Computed values

crystal	space group	functional	bulk elastic modulus [GPa]	lab value
gamma-copper iodide	-	PBE+D3	47	bulk modulus = 36.6 GPa (powder, high-pressure neutron diffraction)
orthorhombic Hf2Ir3Pt3	Pmmm	r²SCAN	277	-
rhombohedral LuBi(BO3)2	R-3	r²SCAN	144	-
rhombohedral ScHfPSe	R3m	r²SCAN	106	-
cubic As4GeS8	F-43m	vdW-DF3-opt2	44	-
triclinic C13H18N2O7	P1	r2SCAN+rVV10	16	-
monoclinic HgZn3Te3S	Cm	PET-OMAD-S (machine-learned potential)	50	-
orthorhombic MnSnO4	Cmmm	r2SCAN+U	221	-